Simulation summary

Task: estimate the r²SCAN+rVV10 result for BaAuVTe$_{3}$ [No. 11].
Answer: volume per atom 30 A^3/atom

Task: estimate the r²SCAN+rVV10 result for CsCdP [No. 194].
Answer: volume per atom 32 A^3/atom

Q: What does DFT-r2SCAN give for Mn$_{5}$Co [No. 189]?
A: The volume per atom is 10 A^3/atom.

Task: estimate the vdW-DF3-opt2 result for LiNd$_{2}$Te$_{8}$Se$_{2}$ [No. 115].
Answer: volume per atom 29 A^3/atom

Q: What does r²SCAN+U give for Na$_{4}$Cu$_{3}$FeO$_{8}$ [No. 166]?
A: The volume per atom is 10 A^3/atom.

Task: estimate the DFT-r2SCAN result for Mg$_{3}$Pd$_{3}$Al [No. 166].
Answer: volume per atom 17 A^3/atom

Task: estimate the MS0 result for Ba$_{2}$IrPtSe$_{6}$ [No. 225].
Answer: volume per atom 25 A^3/atom

Q: What does DFT-r2SCAN give for La$_{2}$VCo$_{16}$ [No. 160]?
A: The volume per atom is 13 A^3/atom.

In the lab, unstrained TaSe2 (P63/mmc) shows a volume of 21.58 Å³/atom (diffraction).
Task: estimate the r²SCAN+D3(BJ) result for 1T-tantalum diselenide [No. 164] (ε_[11-20] = +1.6%, uniaxial).
Answer: volume per atom 22 A^3/atom

Task: estimate the DFT-r2SCAN result for SrCu$_{4}$Si$_{2}$ [No. 65].
Answer: volume per atom 16 A^3/atom

Q: What does DFT-PBEsol give for CsCu$_{2}$BiCl$_{6}$ [No. 148] (under 1 GPa)?
A: The volume per atom is 31 A^3/atom.

Q: What does r²SCAN+rVV10 give for La$_{6}$SbAs$_{3}$S$_{2}$ [No. 12]?
A: The volume per atom is 29 A^3/atom.